First-principles data

r2SCAN gives a neutral La vacancy in La5B2N6 (C2/m) (site 4i at 0.31 0 0.18, La-rich) a defect formation enthalpy ΔHf of 4.46 eV. r²SCAN+rVV10 predicts that a (100) slab of SnP2O3Cl8 (P-1) (outermost layer Cl, subsurface Cl and Cl) has a surface relaxation Δz of the outer Cl atoms (relative to the slab center, outward positive) of 0.03 angstrom. r²SCAN+U predicts that NiSnF6 (R-3) has a shear modulus G of 32 GPa and a Young's modulus of 70 GPa. r²SCAN+rVV10 with HSE06 band edges gives Im-3m Nb(100) on Pmc21 AlGaN2(010) [wurtzite (10-10)] (remark: this method failed a lab check: a barrier's change between two metals on one substrate) a Schottky barrier Φn of 1.47 eV and a Schottky barrier Φp of 2.92 eV. r²SCAN with HSE06 band edges predicts that the point defect La_Sr in SrGaAlS4 (P4/nbm) (growth conditions most conducive to defect formation) (remark: further charges may be stable) has an energy of defect formation with the Fermi level at the gap centre of -0.26 eV. r²SCAN-L gives CaRuGa2 (Pnma) (remark: doubtful: it includes the strain energy of another functional's geometry) a heat of formation of -0.46 eV per atom. r2SCAN predicts that a neutral Sc-on-Ru antisite in Sc3Ru3Ge2Si (P-62m) (27-atom cell) has an average nearest-neighbor outward relaxation at the defect site of 0.051 angstrom and a largest atomic shift in the host crystal of 0.136 angstrom. r2SCAN gives Ba2Pd6GeSb (C2/m) an absorption cross section per unit volume of a small sphere in water from 400 to 700 nm of 19 μm²/μm³ and an absorption cross section per unit volume of a small sphere in water from 700 to 1350 nm of 7.2 μm²/μm³. vdW-DF3-opt1 gives the point defect Tl_Al in AuAl (Pnma) (with 12.5% thallium) a mean density of states in a window of roughly ±0.4 eV centred on EF of 0.244 states/eV per atom. HSE06 on a learned potential's paths predicts that Li migration by the vacancy mechanism in NaLiCdBr4 (Imma) (charge: 1, path: the easiest) has a migration barrier of 0.17 eV. r2SCAN predicts that Ba5Ga6 (P6_3/mcm) has a N_5d(EF) of Ba in states/(eV·Ba atom) of 0.11, a N_4s(EF) of Ga in states/(eV·Ga atom) of 0.007 and a N_4p(EF) of Ga in states/(eV·Ga atom) of 0.027. r2SCAN gives perovskite CuSeO3 (Pnma) a magnetic moment per atom of 0.20 Bohr magnetons per atom. Measurements on it find a saturation moment per atom of 0.16 μB (powder, SQUID magnetometry in 1 T). r²SCAN+rVV10 predicts that Cs2TlRuCl6 (Fm-3m) has a V/N of 30.1 Å^3/atom. r²SCAN+rVV10 with HSE06 band edges predicts that interstitial Mg in Mg2HgSe3 (Cc) (in the growth that favours it most) (remark: further charges may be stable) has an energy of defect formation with the Fermi level at the gap centre of 1.09 eV. r²SCAN+rVV10 predicts that cubic Ir(100)/tetragonal K2UO4(001) has a shortest nearest-neighbor distance across the interface of 2.98 angstrom and an interface dipole of 2.37 eV. r2SCAN predicts that Cu2Si2As3P (C2) (T = 300 K) has a frequency at which the normalised accumulated lattice thermal conductivity reaches 50% of 49 cm⁻¹ and a frequency at which the normalised accumulated lattice thermal conductivity reaches 90% of 105 cm⁻¹. LDA gives Al2InGaPSb3 (Amm2) (remark: without LO-TO splitting) a highest phonon wavenumber at q = 0 (without LO–TO splitting) of 360 cm⁻¹. r2SCAN gives YbZr(PO4)2 (C2) a V/N of 11.6 Å^3/atom. PBEsol predicts that CsCl3 (R-3m) (remark: without LO-TO splitting) has a highest phonon wavenumber at q = 0 (without LO–TO splitting) of 273 cm⁻¹. r²SCAN+U shifted to the HSE06 gap predicts that MnSeO3 (Pnma) has a na(589 nm) of 1.93, a n (E ∥ b, λ = 589 nm) of 2.08 and a refractive index for 589 nm light polarised parallel to the c-axis of 2.07. r2SCAN gives Y6Au5Ga (Immm) a second-order elastic constant C11 of 138 GPa, a second-order elastic constant C12 of 70.0 GPa, a second-order elastic constant C13 of 62.0 GPa, a second-order elastic constant C22 of 131 GPa, a second-order elastic constant C23 of 69.3 GPa and a second-order elastic constant C33 of 139 GPa. AFQMC on cohesion (with the RPA's size correction) predicts that BaAgP (P63/mmc) has an AFQMC atomization energy per atom of 3.52 eV per atom and a correlation fraction of the cohesive energy (E_coh^corr/E_coh) of 51 %. r²SCAN+SOC gives BaSr2WO6 (P2_1/c) a valence-band spin splitting Δv of 0.00 meV, a linear-in-k valence-band spin-splitting parameter of 0.00 eV Å, a conduction-electron spin splitting of 0.00 meV and a spin-splitting coefficient αCB of 0.00 eV Å. PBEsol gives ScV2 (P6/mmm) a V/N of 15.9 Å^3/atom.